{"formula": "AcB3S6", "sg": "R3", "xc": "r2SCAN", "theoretical density [g cm⁻³]": 4.39, "energy relative to the most stable decomposition products [meV atom⁻¹]": -9, "cohesive energy per atom [eV per atom]": 5.04}
{"formula": "Zr3Ta2BeSi3", "sg": "P63/mcm", "case": "no spin", "xc": "r2SCAN", "theoretical density [g cm⁻³]": 8.15, "cohesive energy per atom [eV per atom]": 6.34, "total density of states (TDOS) at EF [per eV per atom]": 0.40}
{"formula": "rock-salt BaO", "sg": "Fm-3m", "experimental value": "bulk modulus = 75.4 GPa", "xc": "PBE", "bulk modulus B0 [GPa]": 70}
{"formula": "Li2PtSn", "sg": "F-43m", "xc": "PBE", "total magnetic moment per atom [μ_B/atom]": 0.00}
{"formula": "NbAlN2", "sg": "P3m1", "xc": "r2SCAN", "ρ0λ within the basal plane [10⁻¹⁶ Ω m²]": 18.03, "c-axis resistivity scaling figure of merit (ρ0λ) [10⁻¹⁶ Ω m²]": 14.07}
{"formula": "ordered CeSb0.5As0.5", "sg": "R-3m", "xc": "r2SCAN+rVV10", "remark": "the magnetic order is undecided", "maximum magnetic moment on an individual atom [μ_B]": 0.97, "net magnetization [T]": 0.00, "abs(P(EF)) [%]": 0.0, "min(E_non-FM) − EFM [meV per magnetic atom]": -1}
{"formula": "PtSbS", "sg": "Pmn21", "xc": "r2SCAN, from the optical spectrum", "intraband plasma frequency [eV]": 4.02}
{"formula": "Mo2WNb", "sg": "Fm-3m", "xc": "PBE", "near-Fermi-level density of states (DOS, window half-width ≈ 0.2 eV) [states/eV per atom]": 0.498, "Fermi-surface average of vF [10⁵ m/s]": 6.909}